Simulation summary

compound	symmetry	case	experiment	theory	remark	result
B2Co2La	I4/mmm	-	-	revTPSS	-	density 7.18 g/cm³; states at Fermi level 0.43 per eV per atom
Ni5Sc	F-43m	-	-	r2SCAN meta-GGA	-	magnetic moment 0.38 μB per atom
Cu2GeSTe3Zn	Cm	uniaxial strain ∥ [010]: +2.4%	-	PET-OMAD-S (machine-learned potential)	without LO-TO splitting	highest zone-center phonon 303 cm⁻¹
Al4Ga2N5P	P3m1	-	-	GGA-PBEsol	-	formation energy -0.93 eV per atom
La2CoIrO6	P21/c	-	-	r²SCAN+U	-	mean phonon frequency 294 cm-1; Debye temperature of the mean phonon frequency 564 K; widest phonon gap 21 cm-1; zero point energy 54.7 meV/atom; isochoric specific heat at 298 K 0.329 J/(g K)
Ag3Pt	Pm-3m	-	-	HSEsol	-	density of states within about 0.2 eV of the Fermi level 0.272 states/eV per atom; mean Fermi velocity 10.35 10⁵ m/s
HfNaO5P	C2/c	-	-	r2SCAN meta-GGA	-	mean Bader charge (Na) 0.90 e; mean Bader charge (Hf) 2.78 e; mean Bader charge (P) 3.89 e; mean Bader charge (O) -1.51 e
beta-SnS	Cmcm	Sn vacancy	-	HSE06 hybrid DFT	By its imaginary polar vibration the perfect crystal would distort at 0 K, and these numbers are for the undistorted form	transition level above valence band (0/-1) 0.00 eV; transition level below conduction band (0/-1) 0.56 eV; transition level above valence band (-1/-2) 0.00 eV; transition level below conduction band (-1/-2) 0.56 eV
CdGaHgNaPo4	I-4	-	-	HSE06+D3	-	magnetic moment 0.00 μB per atom
Fe5ZrO8	R3m	-	-	HSE06 hybrid DFT	-	computed least direct gap 1.85 eV; density 5.25 g/cm³; energy above competing phases 50 meV/atom
CMnNaO7P	P2_1	-	-	r²SCAN+U shifted to the HSE06 gap	-	refractive index at long wavelengths 1.79; electronic permittivity 3.21; refractive index at 589 nm 1.86; birefringence at long wavelengths 0.206; birefringence at 589 nm 0.254; Abbe number 14
LuBiSe2	R-3m	-	-	r²SCAN+rVV10	-	shear modulus 17 GPa; Young's modulus 46 GPa
CN2Zr3	P-62m	-	-	r²SCAN+D3(BJ)-ATM	-	volume 12.6 Å³ per atom
CsCl-type BaTe	-	-	-	r²SCAN and r²SCAN+rVV10	-	highest polar longitudinal frequency 133 cm-1
AsCdGaS	Pmm2	-	-	r2SCAN meta-GGA	-	volume 24.0 Å³ per atom
HfN(100)/Pd2Si(10-10) stack	-	-	-	r²SCAN+rVV10	-	shortest distance across 2.24 Å; contact potential -2.49 eV
Li3NaSe4Sr2	Cm	-	-	GGA-PBEsol	-	hole mass (harmonic mean over directions) 0.554 m_e; shear modulus (Hill average) 23.07 GPa; Young's modulus (Hill average) 57.42 GPa; highest zone-centre vibration of the computed cell 352.1 cm⁻¹; energy of mixing from Li2SrSe2 and Na2SrSe2 in the P-3m1 structure 19.17 meV/atom; Poisson's ratio (Hill average) 0.244
AuHfNi	Cmcm	-	-	r2SCAN meta-GGA	-	quadrupole coupling size (Ni) 11.7 MHz; highest NQR line (Ni) 5.93 MHz
C3OSc8Se4	R-3m	neutral Sc vacancy (VSc) (next to 3 C), 32-atom simulation cell	-	r2SCAN meta-GGA	-	density of states within about 0.4 eV of the Fermi level 0.162 states/eV per atom
C16H6F4N2O2	P2_1/c	-	volume 10.29 Å³/atom (100 K, diffraction)	r²SCAN+D3(BJ)-ATM	-	volume 10.1 Å³ per atom
Sn3Sr5	I4/mcm	holes	-	r²SCAN + spin-orbit coupling	The undoped crystal's own electrons and holes change the coefficient by 10 μV/K or more up to 10²¹ per cm³ at 300 K, up to 10²¹ at 600 K and up to 10²¹ at 900 K, and the second set's often at heavier doping and lower temperature too. Those values, of which some even have their sign reversed, hang on the overlap, and on giving electrons and holes the same relaxation time. r2SCAN can close a real gap. HSE06 gives these bands no gap	Seebeck coefficient at 900 K (doping 1e+18 per cm³) -66 μV/K; Seebeck coefficient at 900 K (doping 1e+19 per cm³) -66 μV/K; Seebeck coefficient at 900 K (doping 1e+20 per cm³) -59 μV/K
NbRu2Ti	Cmcm	-	-	HSE06 hybrid DFT	-	volume 14.9 Å³ per atom
Ba5Mg4Zn4	I4/m	-	-	r2SCAN meta-GGA	-	quadrupole coupling size (Zn) 11.3 MHz; highest NQR line (Zn) 3.34 MHz
Ge2HoMn2	I4/mmm	-	-	r2SCAN meta-GGA	-	quadrupole coupling size (Ge) 42.0 MHz; highest NQR line (Ge) 7.01 MHz
Mo2O12Y5	C2/m	-	-	r²SCAN+rVV10	-	density 5.54 g/cm³; energy above competing phases -32 meV/atom; cohesive energy 6.98 eV/atom
AuHfInTi	P4mm	-	-	r2SCAN meta-GGA	-	mean Bader charge (Hf) 1.09 e; mean Bader charge (Ti) 1.19 e; mean Bader charge (Au) -1.43 e; mean Bader charge (In) -0.85 e
Ca2V2O7	P41212	(001) surface	-	r2SCAN meta-GGA	-	surface energy 0.67 J/m²
GeNi2S4	Fd-3m	-	-	GGA-PBEsol	-	lowest optical phonon at the zone centre (negative if imaginary) 87.17 cm⁻¹
Ba2CrHfO6	I4/mmm	-	-	r²SCAN+U	-	electrons per atom (filled shells, O 2p) 5.1; band centre from the valence band top (filled shells, O 2p) -2.29 eV
InMg6Sn5	Immm	-	-	r2SCAN meta-GGA	-	formation energy -0.09 eV per atom
P3PbSbSn2Zn	P1	(100) biaxial strain, ε = +1%	-	HSE06 hybrid DFT	-	volume 27.6 Å³ per atom
C14H14ClN3O2	P2_1	-	-	r²SCAN+rVV10 shifted to the HSE06 gap	-	refractive index at 589 nm (along b) 1.67; refractive index at 589 nm (at 37° from a) 1.79; refractive index at 589 nm (at 32° from c) 2.11